First-principles data

Compound, Space group, Case, expt., Functional, Remark, Result
alpha-PbO2-type ZnF2(011) slab, -, "outermost layer F, subsurface Zn, from the bulk band edges", -, HSE06, -, E_vac − E_CBM 3.6 eV
Zr4O5N2, I4cm, at 300 K, -, r2SCAN, -, "lattice thermal conductivity along the a axis 6.6 W m⁻¹ K⁻¹; κ_L,b 6.6 W m⁻¹ K⁻¹; lattice thermal conductivity along the c axis 7.1 W m⁻¹ K⁻¹"
HfGe2O6, "C2/c, monoclinic", "chlorine substitutional on oxygen (Cl_{O}), site 8f at 0.13 0.49 0.95", -, r2SCAN with HSE06 band edges, -, (−/+) defect level above the top of the valence band 4.06 eV; (−/+) defect level below the bottom of the conduction band 1.90 eV
a-Te70Si18Ga12, -, -, -, a learned potential, -, density 4.734 g/cc; number of atoms per unit volume 27.749 atoms/nm³; mean number of nearest neighbours per atom 2.684
Fe5Pt4Co, "P4/mmm, tetragonal", -, -, OFR2, -, magnetization M 1.8 Bohr magnetons per atom
Y4Pd3Pt, "Pmm2, orthorhombic", -, -, r2SCAN, -, spectral width of the hyperbolic regime 0.00 eV; mean imaginary part of the interband dielectric function from 800 to 2500 nm 24
BaCa2LaNi, "P4/mmm, tetragonal", -, -, r2SCAN, -, Ni 3d orbital occupancy per atom 9.0; mean energy of the filled nickel 3d states measured from the Fermi level -1.93 eV
Mg2ZrIr3, "Cmmm, orthorhombic", -, -, r2SCAN, -, spectral width of the hyperbolic regime 0.00 eV; mean imaginary part of the interband dielectric function from 800 to 2500 nm 22
BiGaCl6, "Cm, monoclinic", -, -, rev-vdW-DF2, -, magnetization M 0.0 Bohr magnetons per atom
Ta6Mo5Ga, Immm, -, -, r2SCAN, -, reflectance dip wavelength 410 nm; reflectivity at the dip 52 %
ZnFeSi2O6, C2/c, at 600 K, -, r2SCAN+U, -, lattice thermal conductivity 3.1 W m⁻¹ K⁻¹; lattice contribution to thermal conductivity in the isotopically pure limit 3.1 W m⁻¹ K⁻¹; phonon thermal conductivity for a grain size of 100 nm 2.7 W m⁻¹ K⁻¹; phononic thermal diffusivity 0.95 mm²/s; heat capacity at constant volume (C_v) 3.21 MJ/(m³ K); heat-capacity-weighted mean anharmonic linewidth relative to frequency (%) 4.5
SrSn2P2, "R-3m, rhombohedral", -, -, r2SCAN+rVV10, -, C11 115 GPa; C12 31.1 GPa; C13 29.2 GPa; C33 67.3 GPa; C44 50.9 GPa; C14 -21.9 GPa
BaCu2RhF8, "C2/m, monoclinic", -, -, HSE06, -, maximum absolute local magnetic moment on Cu (atomic-sphere integration) 0.45 Bohr magnetons
Li2HgPuCl8, "P2/m, monoclinic", -, -, HSE06, -, theoretical bandgap energy 2.2 eV
Ru3Si, "P4/mmm, tetragonal", -, -, r2SCAN, -, formation energy -0.2 eV/atom
olivine-type Mg2SiS4, -, -, -, "Meep, on r2SCAN with the gap of HSE06", -, wire-grid polarizer extinction ratio at 193 nm 34.0 dB; transmission of the wire grid at 193 nm 13 %
C6H24N4O8, "P-1, triclinic", -, -, r2SCAN+rVV10 shifted to the HSE06 gap, -, refractive index at 589 nm for light polarized at 30° to a 1.54; n at 589 nm along the indicatrix axis 20° from the crystallographic c axis 1.56; RI at 589 nm (vibration direction 13° from b) 1.58
ZnS, -, "H migration by the interstitial mechanism, zinc-blende, charge -1", -, HSE06, this method missed its lab check, E_m (3D) 1.09 eV
Zr2AlSe, "Cmcm, orthorhombic", -, -, r2SCAN, "metallic, and in good metals electrons carry most of the heat", Pugh's ratio B/G 1.94; longitudinal sound velocity 5.45 km s⁻¹; transverse sound velocity 3.01 km s⁻¹; mean sound speed 3.36 km s⁻¹; T_Debye 368 K; minimum lattice thermal conductivity κ_min 0.87 W m⁻¹ K⁻¹
SrB2S4, "I4/m, tetragonal", -, -, r2SCAN, -, formation energy -1.1 eV/atom
Na2Sc2VO6, "C2/m, monoclinic", -, -, r2SCAN+U, -, V magnetic moment 0.79 Bohr magnetons
TiNbMo2N4, P-3m1, -, -, MACE-MPA-0 (machine-learned potential), -, compression modulus 325 GPa
TaCr2, "Fd-3m, cubic", -, -, PBEsol, -, "near-Fermi-level density of states (DOS, window half-width ≈ 0.2 eV) 1.003 states/eV per atom"
larnite (Ca2SiO4), -, -, bulk modulus = 103 GPa (powder), r2SCAN, -, compression modulus 109 GPa
Tl2CeBr6, "R-3, rhombohedral", -, -, r2SCAN+rVV10, -, hull distance 18 meV atom⁻¹; cohesive energy 3.42 eV/atom; density 5.56 g/cc; formation enthalpy with spin-orbit coupling -1.384 eV/atom
MgZn2(AsO4)2, "P21/c, monoclinic", vanadium substitutional on magnesium, -, r2SCAN with HSE06 band edges, further charges may be stable, unpaired electron count at charge +3 0.00; unpaired electron count at charge +2 1; unpaired electron count at charge +1 2; unpaired electron count at charge 0 3; unpaired electron count at charge -2 1
NdPaC2(001) slab, "I41/amd, tetragonal", -, -, r2SCAN, -, surface energy 1.1 J m⁻²
AgCuIrO4, "Imma, orthorhombic", -, -, r2SCAN+U, -, Ag 4d PDOS at E_F (states/eV/Ag atom) 0.17; Cu 3d PDOS at E_F (states/eV/Cu atom) 0.040; Ir 5d PDOS at E_F (states/eV/Ir atom) 1.18; O 2p PDOS at E_F (states/eV/O atom) 0.22
EuAu2(SO4)4, C2/m, -, -, r2SCAN, -, minimum sulfur–oxygen bond distance d_min 1.45 Å; minimum gold–oxygen bond distance d_min 2.00 Å; minimum europium–oxygen bond distance d_min 2.48 Å
Na2BaTiO4, "I-42m, tetragonal", -, -, r2SCAN, -, V/N 15 A^3/atom
Mn3FeS4, "P-43m, cubic", -, -, r2SCAN, -, Fe magnetic moment -3.01 Bohr magnetons; S magnetic moment -0.03 Bohr magnetons
HoRhIn, "P-62m, hexagonal", -, -, r2SCAN, -, reflectance dip wavelength 570 nm; reflectivity at the dip 45 %